Task: estimate the r2SCAN+rVV10 result for the (112) surface of SrCaSn in Pnma.
Answer: γ_surf 0.82 J m⁻²

Task: estimate the r2SCAN+rVV10 with HSE06 band edges result for the 2D heterostructure GaGeTe/Mo0.25W0.75S2 (remark: this method failed a lab check: barrier for holes).
Answer: valence band offset (Mo0.25W0.75S2 relative to GaGeTe) -0.630 eV

Task: estimate the r2SCAN result for intermetallic VRh2Ir in Cmcm, #63.
Answer: mean imaginary part of the interband dielectric function from 800 to 2500 nm 47

Q: What does r2SCAN give for TaOBr3 in C2/m, #12?
A: The formation energy per atom is -1.66 eV/atom.

Q: What does HSE06 + SOC give for valence-band holes in Ca4Nb2O9 (calcium niobium oxide) in P2_1/c, #14 (remark: The holes are so heavy that they may hop rather than move in bands, which the calculation assumes)?
A: The thermopower S with 1e+18 carriers/cm³ at 900 K is 855 μV K⁻¹, the thermopower S with 1e+19 carriers/cm³ at 900 K is 657 μV K⁻¹, the thermopower S with 1e+20 carriers/cm³ at 900 K is 459 μV K⁻¹ and the thermopower S with 1e+21 carriers/cm³ at 900 K is 262 μV K⁻¹.

Task: estimate the r2SCAN+rVV10 result for C9H12N4O in P2_1, #4.
Answer: electron effective mass 5.30 mₑ

Task: estimate the r2SCAN+rVV10 result for PdRuCl6 in C2/m.
Answer: energy above the convex hull 18 meV per atom, E_coh 3.12 eV/atom and density ρ 3.73 g/cm³

Q: What does PET-OMat-S (machine-learned potential) give for intermetallic FeAl in Imma, #74 (at p = 4 GPa)?
A: The lowest zone-center optical phonon frequency (negative if imaginary) is 160.6 cm⁻¹.

Q: What does HSE06 + SOC give for hexagonal RhB?
A: The thermoelectric power of the undoped crystal at room temperature is 0 μV K⁻¹, the thermoelectric power of the undoped crystal at 600 K is 0 μV K⁻¹ and the thermoelectric power of the undoped crystal at 900 K is 0 μV K⁻¹.

Q: What does r2SCAN+rVV10 give for TaSe2 (tantalum selenide) in Pm, #6?
A: The volume per atom is 22.3 A^3/atom.
Experimentally, TaSe2 (P63/mmc) has a volume of 21.75 Å³/atom (diffraction).

Q: What does r2SCAN give for Y2MnCoSi2C in Cm?
A: The formation energy per atom is -0.66 eV/atom.

Q: What does r2SCAN give for intermetallic WFe4Ru in F-43m, #216?
A: The 450 nm reflectance is 57 %, the 550 nm reflectance is 62 %, the 633 nm reflectance is 66 % and the 650 nm reflectance is 65 %.

Q: What does r2SCAN give for CaGe2O5 in Pbam, #55?
A: The density ρ is 5.08 g/cm³, the energy above the convex hull of competing phases is -12 meV per atom and the E_coh is 5.29 eV/atom.
Experimentally, CaGe2O5 (phase not stated) has a density of 4.86 g/cm³.

Task: estimate the r2SCAN result for Ba2LaPaO6 (barium lanthanum protactinium oxide) in P2_1/c, #14.
Answer: splitting of the top two valence bands 0.00 eV

Q: What does r2SCAN+rVV10 with HSE06 band edges give for the CaMoO4(101) (I4_1/a)/OsAs2(001) (Pnnm) interface?
A: The valence band offset (CaMoO4 relative to OsAs2) is -3.36 eV and the conduction band offset (CaMoO4 relative to OsAs2) is 0.20 eV.

Q: What does r2SCAN give for intermetallic Ca2IrZn3 in P6_3/mmc, #194?
A: The compression modulus is 76 GPa.

Q: What does r2SCAN give for MgO (magnesium oxide) in P6_3mc, #186 (600 K)?
A: The median phonon mean free path for heat conduction is 23 nm, the median heat-carrier speed is 4.6 km s⁻¹ and the median relaxation time of heat-carrying phonons is 4.4 ps.

Q: What does r2SCAN and r2SCAN+rVV10 give for TlPrTe2 in R-3m?
A: The εs is 20.5.

Q: What does r2SCAN give for VCr3Mn2 in Cm?
A: The Vzz at the V nucleus is 0.33 ×10²¹ V/m², the asymmetry parameter of the electric field gradient at V is 0.91, the magnitude of the V quadrupole coupling constant is 0.413 MHz and the max. NQR freq. (V) is 0.081 MHz.

Task: estimate the r2SCAN+rVV10 result for the Ta(110)–Mg-terminated KMgF3(001) (cubic perovskite structure) interface (remark: this method failed a lab check: a work of adhesion's change between two substrates).
Answer: interface separation energy 0.63 J m⁻², work of adhesion Wad (at most 2γ_metal) 0.63 J m⁻² and contact angle (CA) 141 degrees

Q: What does r2SCAN+rVV10 give for ordered CuGaSe1.5S0.5 in C2, #5 (at p = 2 GPa)?
A: The computed direct band gap is 0.890 eV.
Experiment gives CuGaSe1.5S0.5 (alloy, I-42d) at ambient pressure a band gap of 1.87 eV (experimental value quoted from Samanta).

Task: estimate the r2SCAN+rVV10 result for NaSrBr2Cl in Cmcm.
Answer: Vzz at the Na nucleus -0.62 ×10²¹ V/m², asymmetry parameter of the electric field gradient at Na 0.31, magnitude of the Na quadrupole coupling constant 1.57 MHz, max. NQR freq. (Na) 0.796 MHz, Vzz at the Sr nucleus -2.10 ×10²¹ V/m² and asymmetry parameter of the electric field gradient at Sr 0.34

Q: What does r2SCAN with HSE06 band edges give for Cl on S's site in antifluorite Na2S in Fm-3m?
A: The transition level ε(+/0) measured from the VBM is 3.42 eV and the transition level ε(+/0) measured down from the CBM is 0.11 eV.

Task: estimate the r2SCAN shifted to the HSE06 gap result for K2Na2Nd4Nb2O13 in C2/c (remark: 4f levels left out).
Answer: threshold energy for direct absorption of 1 per micrometer 5.52 eV, computed blueshift of the absorption onset from the bandgap 0.03 eV, threshold energy for direct absorption of 10 per micrometer 5.76 eV, direct absorption coefficient at 589 nm 0.00 per μm and ideal solar cell efficiency η (thickness L = 0.5 μm, direct absorption) 0.0 %

Task: estimate the r2SCAN result for Nd3CuSnS7 in P63.
Answer: volume per atom 22.9 A^3/atom

Task: estimate the r2SCAN+rVV10 result for CsCu2SnCl8 (cesium copper tin chloride) in P-1, #2.
Answer: energy separation to the next valence band of the same spin 0.45 eV

Task: estimate the r2SCAN+U result for SrMgCoF6 in P-31c.
Answer: mass-specific isochoric heat capacity at 298 K 0.674 kJ/(kg K)

Q: What does r2SCAN give for SrCuF6 (strontium copper fluoride) in P-1, #2 (remark: without LO-TO splitting)?
A: The highest-frequency Γ mode without LO–TO splitting is 619 cm⁻¹.

Q: What does PBEsol give for ordered Ga0.2Al0.8P in I-4m2, #119?
A: The compression modulus is 87 GPa.

Task: estimate the r2SCAN with HSE06 band edges result for a zirconium-on-scandium substitution in hexagonal delafossite ScCuO2 (optimal growth conditions for forming the defect).
Answer: formation energy with the Fermi level at midgap 1.57 eV

Task: estimate the RPA@r2SCAN result for MgNaBN2 in I-4m2, #119.
Answer: formation energy per atom -0.79 eV/atom

Task: estimate the r2SCAN+SOC result for ScAcAgKSe4 in P2/m, #10 (remark: doubtful).
Answer: electron effective mass 0.60 mₑ